Simulation summary

Q: What does r2SCAN meta-GGA give for Tb₅Si₃C in P6₃/mcm, #193?
A: The Tb-5d N(E_F) per eV per Tb atom is 0.72, the Si-3p N(E_F) per eV per Si atom is 0.70 and the C-2p N(E_F) per eV per C atom is 0.82.

Task: estimate the r2SCAN meta-GGA result for YFeCoSi₂ in I4̄m2, #119.
Answer: free-carrier plasma frequency 4.13 eV, square root of the mean-square Fermi velocity 4.80 ×10⁵ m/s, ρ_0 × λ 14.1 ×10⁻¹⁶ Ω m², lowest Drude plasma frequency 3.71 eV, ħω_p (max) 4.87 eV and resistivity–mean free path product along the best axis 10.4 ×10⁻¹⁶ Ω m²

Task: estimate the Boltzmann equation in r²SCAN+rVV10 result for KSnSb in P6₃mc, #186.
Answer: Wigner coherence term as a fraction of the total lattice thermal conductivity at room temperature (r2SCAN, Boltzmann transport) 2.85 %, max/min LTC anisotropy at room temperature (DFT-r2SCAN + BTE) 1.72, lattice thermal conductivity along the least conductive direction at room temperature (BTE, r2SCAN) 1.62 W/(m K), mean phonon Γ/ω at room temperature (r2SCAN BTE) 2.20 %, average lattice thermal conductivity at room temperature from the Boltzmann transport equation with r2SCAN 2.40 W/(m K) and average κ_lat (r2SCAN+vdW, 300 K, grain size 20 nm) 0.968 W/(m K)

Q: What does r2SCAN meta-GGA give for Ru2In2Ga in P4/mbm?
A: The Ga 4s electron count per atom (filled states) is 1.1, the centre of gravity of the occupied Ga 4s states with respect to the Fermi energy is -6.71 eV, the Ga 4p electron count per atom (filled states) is 1.9 and the centre of gravity of the occupied Ga 4p states with respect to the Fermi energy is -3.70 eV.

Task: estimate the r²SCAN+SOC result for electrons in the conduction band of Ag₂Ta₄O₁₁ in R3̄c, #167.
Answer: Seebeck coefficient (1e+18 cm⁻³ doping, 600 K) -558 uV/K, Seebeck coefficient (1e+19 cm⁻³ doping, 600 K) -364 uV/K and Seebeck coefficient (1e+21 cm⁻³ doping, 600 K) -95 uV/K

Task: estimate the r²SCAN+SOC result for mobile holes (h⁺) in ScPS₄ in P1̄, #2.
Answer: Seebeck coefficient (1e+18 cm⁻³ doping, 300 K) 601 uV/K, Seebeck coefficient (1e+19 cm⁻³ doping, 300 K) 403 uV/K, Seebeck coefficient (1e+20 cm⁻³ doping, 300 K) 213 uV/K and Seebeck coefficient (1e+21 cm⁻³ doping, 300 K) 78 uV/K

Task: estimate the r²SCAN+rVV10 result for Cs₃KMg₂Cl₈ in P3̄m1, #164.
Answer: principal component of the electric field gradient at the potassium site -1.60 ×10²¹ V/m², electric field gradient asymmetry η at the potassium nucleus 0.00, size of the K NMR quadrupolar coupling C_Q 2.33 MHz, frequency of the uppermost K NQR line 1.16 MHz, principal component of the electric field gradient at the magnesium site -1.18 ×10²¹ V/m² and electric field gradient asymmetry η at the magnesium nucleus 0.00

Q: What does r2SCAN meta-GGA give for Ti₂Ru₂Si in R3m, #160?
A: The largest site-resolved magnetic moment is 1.03 μ_B, the magnetisation μ_0M is 0.17 T, the absolute spin polarisation at the Fermi level is 100 % and the FM stabilisation energy against the most favourable competing order is 14 meV per magnetic atom.

Q: What does r2SCAN meta-GGA give for NiRh₄ZnGa₂ in P4/mmm, #123?
A: The average volume per atom is 13 A^3/atom.

Task: estimate the r2SCAN meta-GGA result for YMgIn₂ in P4/mmm, #123.
Answer: ρ × λ (worst axis) 18.2 ×10⁻¹⁶ Ω m²

Task: estimate the PBE0 result for a defect pair of an O monovacancy and a Si substitutional on La in A-La₂O₃.
Answer: binding energy of the complex (positive = bound) for Si_La• + V_O•• ⇌ (Si_La-V_O)••• 0.32 eV, binding energy of the complex (positive = bound) for Si_La• + V_O• ⇌ (Si_La-V_O)•• 0.22 eV, binding energy of the complex (positive = bound) for Si_La• + V_O× ⇌ (Si_La-V_O)• 0.35 eV and binding energy of the complex (positive = bound) for Si_La′ + V_O× ⇌ (Si_La-V_O)′ 0.37 eV

Q: What does GGA-PBEsol give for LuGa3 in Pm-3m?
A: The formation energy per atom is -0.5 eV/atom.
In the lab, it shows a formation enthalpy of -209 kJ/mol (high-temperature direct synthesis calorimetry).